Computed values

At the DD-r2SCANH with spin-orbit coupling level, Li3AuC4 (I4/mmm) shows a calculated band-gap energy of 2.70 eV. According to r2SCAN meta-GGA, orthorhombic AgK2Sb (Cmcm) has a calculated band-gap energy of 1.43 eV. At the optB88-vdW level, rock-salt LaS (Fm-3m) shows a calculated band-gap energy of 0.00 eV. Experiment gives it a band gap of 0 eV (a metal, no gap). According to r2SCAN+U, Na2FeF6 (P-31m) has a calculated band-gap energy of 0.64 eV.